Calculations on La₂PdPtCu in P2₁/m, monoclinic with r2SCAN yield an avg. Im ε_inter for λ from 800 to 2500 nm of 37.
Calculations on AgCrS₂ in R3m, rhombohedral with r2SCAN yield a Pugh's ratio B/G of 2.61, a longitudinal sound velocity of 5.00 km s⁻¹, a transverse elastic wave velocity v_t of 2.52 km s⁻¹, an average speed of sound of 2.83 km s⁻¹, a Debye temp. of 319 K and a minimum phonon thermal conductivity of 0.80 W/m-K.
Calculations on a vacant O site in ScTaO₄ in Pnc2, orthorhombic (on the 4c site with fractional coordinates (0.19, 0.21, 0.29)) with r2SCAN with HSE06 band edges (remark: further charges may be stable) yield a transition level ε(2+/1+) measured from the VBM of 3.62 eV, a transition level ε(2+/1+) measured down from the CBM of 1.62 eV, a transition level ε(1+/0) measured from the VBM of 4.26 eV and a transition level ε(1+/0) measured down from the CBM of 0.98 eV.
Calculations on Y₁₀Al₃Sb₃ in P-62m, hexagonal with r2SCAN yield a ⟨V_Bader⟩(Y) of 20.2 Å³, a ⟨V_Bader⟩(Al) of 38.4 Å³ and a ⟨V_Bader⟩(Sb) of 40.7 Å³.
Calculations on Sc₂SnSe in R-3m, rhombohedral (at the lattice parameters of Sc₂GeSe) with LDA yield a softest optical mode frequency at q = 0 (negative if unstable) of 161.5 cm^-1.
With r2SCAN, we obtain for HfRu₅Ga₄ in P4/mmm, tetragonal a total spin moment M_spin with spin–orbit coupling (SOC) of 0.67 μB per formula unit.
Calculations on a substitutional Er impurity at the W site in wolframite-type MgWO₄ (1/4 substitution) with PBEsol yield a substitution energy E_sub of 4.15 eV.
With r2SCAN, we obtain for Bi₂O₃ in P4₂/nmc, tetragonal an atomic volume of 17.1 Å^3/atom. When Bi2O3 (P-421c) is measured, the volume is 16.91 Å³/atom (diffraction).
With LDA, we obtain for ZrWB₄ in Immm, orthorhombic a ΔH_f of -0.64 eV atom⁻¹.
With HSE06, we obtain for a substitutional W impurity at the In site next to a substitutional F impurity at the O site in InGaZnO₄ in P2/m, monoclinic (long-range-ordered alloy) (remark: at or just beyond a band edge in HSE06) a transition level ε(2+/1+) measured from the VBM of 3.17 eV and a transition level ε(2+/1+) measured down from the CBM of -0.19 eV.
With PET-MAD-S 1.6 (machine-learned potential), we obtain for FrK2F3 in P-3m1 (+2.4% uniaxial strain along [0001], other dimensions held) a softest optical mode frequency at q = 0 (negative if unstable) of 44.17 cm^-1.
Calculations on InGaAl₂As₂Sb₂ in P2, monoclinic with r2SCAN yield a ΔH_f of -0.34 eV atom⁻¹.
With PBEsol, we obtain for a (110) film of Co₅Pt₄ (around 11 Å thick, {100} surface in the parent cubic setting, substitutional Ni on the outermost Co sites) a work function Φ of 5.33 eV.
With r2SCAN, we obtain for Gd₃Pd₇P₄ in C2/m, monoclinic a C11 of 211 GPa, a C12 of 105 GPa, a C13 of 96.4 GPa, a C22 of 193 GPa, a C23 of 116 GPa and a C33 of 214 GPa.
With r2SCAN+rVV10 with HSE06 band edges, we obtain for P42/mnm ZnF2(110) on R-3m MgCN2(01-12) a valence band offset E_v(film) − E_v(substrate) of -2.61 eV and a conduction band offset E_c(film) − E_c(substrate) of -1.49 eV.
With PET-OMAD-S (machine-learned potential), we obtain for CaYPtGa in Amm2, orthorhombic an atomic volume of 22.8 Å^3/atom.